With HSE06 with spin-orbit coupling, we obtain for Ag3AuBr4 (P-42m) a theoretical E_gap of 1.54 eV.

With PBE, we obtain for LiMgPdSb (F-43m, No. 216) a theoretical E_gap of 0.00 eV.

With r2SCAN+rVV10, we obtain for KYI3 (P63/m, No. 176) a theoretical E_gap of 0.00 eV.

Calculations on C15 HfV2 (Fd-3m, No. 227) with r²SCAN yield a theoretical E_gap of 0.00 eV. When it is measured, the band gap is 0 eV (C15 Laves (MgCu2 type), a metal, no gap).

Calculations on SrPbF6 (R-3, No. 148) with HSE06 yield a theoretical E_gap of 5.03 eV.

Calculations on GaP (-1.2% biaxial strain in the (001) plane) with PBE+D3(BJ) yield a theoretical E_gap of 1.54 eV. Experiment gives unstrained GaP (zincblende, F-43m) a band gap of 2.25 eV (indirect).

Calculations on LiPdCu (Imma, No. 74) with LDA yield a theoretical E_gap of 0.00 eV.

Calculations on LaBi2 (Pnma, No. 62) with r2SCAN+rVV10 yield a theoretical E_gap of 0.00 eV.

With HSE06, we obtain for Bi2Sn5Te4Se4 (P-3m1, No. 164) a theoretical E_gap of 0.22 eV.

Calculations on a 2D sheet of CrGeTe3 (-2.4% biaxial strain in its plane) with PBEsol yield a theoretical E_gap of 0.00 eV.

With r2SCAN+rVV10, we obtain for CaSiH (Cmcm, No. 63) a theoretical E_gap of 0.00 eV.

With r²SCAN, we obtain for CaMnFeGe2 (Cmme, No. 67) a theoretical E_gap of 0.00 eV.

Calculations on Na5Co2Al3O10 (R-3m, No. 166) with HSE06 yield a theoretical E_gap of 4.27 eV.

Calculations on tetragonal BaCN2 with HSE06 yield a theoretical E_gap of 3.83 eV.

With PBEsol, we obtain for LiRhAl2 (Fm-3m, No. 225) a theoretical E_gap of 0.00 eV.

With HSE06@PBE, we obtain for alpha-BeO(10-10) (14.0 Å film) a theoretical E_gap of 7.34 eV. Experimentally, bulk BeO (P63mc) has a band gap of 10.6 eV.

With AM05, we obtain for InAlN2 (Pna21, No. 33) a theoretical E_gap of 1.55 eV. When Al0.5In0.5N (alloy, wurtzite, P63mc) is measured, the optical gap is 2.56 eV (film, sputtered on sapphire, degenerate n-type 10^20-10^21 cm-3, Burstein-Moss shifted).

Calculations on CaSiN2 (P212121, No. 19) with HSE06 yield a theoretical E_gap of 5.36 eV. Measurements on CaSiN2 (orthorhombic, Pbca) find an optical gap of 4.16 eV (powder, diffuse reflection spectrum).

With HSE06, we obtain for KLiF2 (P4/mmm) a theoretical E_gap of 7.45 eV.

Calculations on PtGe (P213, No. 198) (on the lattice of CoGe) with r²SCAN yield a theoretical E_gap of 0.00 eV. In the lab, unstrained PtGe (Pnma) shows a band gap of 0 eV (a metal, no gap).

With PBEsol, we obtain for LuTi3N4 (Pm-3m, No. 221) a theoretical E_gap of 0.00 eV.

Calculations on RaF2 (Fm-3m, No. 225) with HSE06 yield a theoretical E_gap of 7.90 eV.

With HSE06, we obtain for elpasolite Cs2NaLuBr6 (Fm-3m) a theoretical E_gap of 5.54 eV.

With PBE, we obtain for LaO (Fm-3m, No. 225) a theoretical E_gap of 0.00 eV. In experiments on it, the band gap is 0 eV (NaCl type, metallic, no gap).